DFT results

We ran PBEsol+DMFT on ordered Hf0.5Ti0.5SeTe (Pm, #6) (+0.5% biaxial strain in the (100) plane) and found that its electronic heat capacity coefficient γ is 2.073 mJ/(mol K²). When LaCrO4 (C2/c, #15) is calculated with PBEsol+DMFT, the electronic heat capacity coefficient γ is 36.084 mJ/(mol K²). We ran PBEsol+DMFT on Hf2MoC3 (C2/m) and found that its electronic heat capacity coefficient γ is 3.636 mJ/(mol K²). When T′-phase La2CuO4 (-2.25% biaxial strain in the (100) plane, other dimensions held) is calculated with PBEsol+DMFT, the electronic heat capacity coefficient γ is 2.814 mJ/(mol K²). When the IrCo3Ni (11-20) surface (R3m, #160) (3.8 Å film) is calculated with PBEsol+DMFT, the electronic heat capacity coefficient γ is 125.25 mJ/(mol K²). When Ta3Co4Ag (P3m1, #156) is calculated with PBEsol+DMFT, the electronic heat capacity coefficient γ is 72.440 mJ/(mol K²). When Ir7Ni (Fm-3m, #225) (+1.5% uniaxial strain along [110]) is calculated with PBEsol+DMFT, the electronic heat capacity coefficient γ is 38.768 mJ/(mol K²). When FeB (Cmcm, #63) (+0.5% uniaxial strain along [010]) is calculated with PBEsol+DMFT, the electronic heat capacity coefficient γ is 23.22 mJ/(mol K²). When unstrained FeB (Pnma) is measured, the Sommerfeld coefficient is 10.33 mJ/(mol K²). When tetragonal TiIr (-1.6% uniaxial strain along [001]) is calculated with PBEsol+DMFT, the electronic heat capacity coefficient γ is 5.736 mJ/(mol K²). We ran PBEsol+DMFT on Ni3In4 (C2/m, #12) and found that its electronic heat capacity coefficient γ is 10.521 mJ/(mol K²). We ran PBEsol+DMFT on Au2NiIn (I-4m2) (on the lattice of Au2AgIn) and found that its electronic heat capacity coefficient γ is 8.980 mJ/(mol K²). We ran PBEsol+DMFT on Pd3Te8 (R-3, #148) (+0.8% uniaxial strain along [0001]) and found that its electronic heat capacity coefficient γ is 13.42 mJ/(mol K²). We ran PBEsol+DMFT on Y2CoNi4Sn3 (P-4m2, #115) and found that its electronic heat capacity coefficient γ is 66.42 mJ/(mol K²). We ran PBEsol+DMFT on Ir2Co (C2/m, #12) and found that its electronic heat capacity coefficient γ is 18.549 mJ/(mol K²). We ran PBEsol+DMFT on Co6ZnGaPb4 (P6/mmm) and found that its electronic heat capacity coefficient γ is 85.21 mJ/(mol K²). We ran PBEsol+DMFT on rock-salt TiC (Fm-3m) and found that its electronic heat capacity coefficient γ is 0.670 mJ/(mol K²). Measurements on it find a Sommerfeld coefficient of 0.51 mJ/(mol K²) (B1 (NaCl type)). We ran PBEsol+DMFT on Ca2Rh3Sb (R-3m, #166) and found that its electronic heat capacity coefficient γ is 8.874 mJ/(mol K²). When YTi2Ga2 (I4/mmm, #139) is calculated with PBEsol+DMFT, the electronic heat capacity coefficient γ is 26.830 mJ/(mol K²). We ran PBEsol+DMFT on Co2Ag3Cu2 (C2/m, #12) and found that its electronic heat capacity coefficient γ is 133.70 mJ/(mol K²). We ran PBEsol+DMFT on the (0001) surface of rhombohedral Ni3Se2 (R32) (14.2 Å film) and found that its electronic heat capacity coefficient γ is 12.890 mJ/(mol K²). We ran PBEsol+DMFT on IrRhZnSi (F-43m, #216) and found that its electronic heat capacity coefficient γ is 4.376 mJ/(mol K²). When NiTe2 (Pa-3, #205) is calculated with PBEsol+DMFT, the electronic heat capacity coefficient γ is 2.727 mJ/(mol K²). As measured, NiTe2 (P-3m1) has a Sommerfeld coefficient of 5.7 mJ/(mol K²) (at low temperatures, from the heat capacity, on a single crystal). We ran PBEsol+DMFT on PtNiAl2 (P4/mmm, #123) and found that its electronic heat capacity coefficient γ is 3.752 mJ/(mol K²). When ZrVLi (P4/nmm, #129) (at 2.5 GPa) is calculated with PBEsol+DMFT, the electronic heat capacity coefficient γ is 6.942 mJ/(mol K²).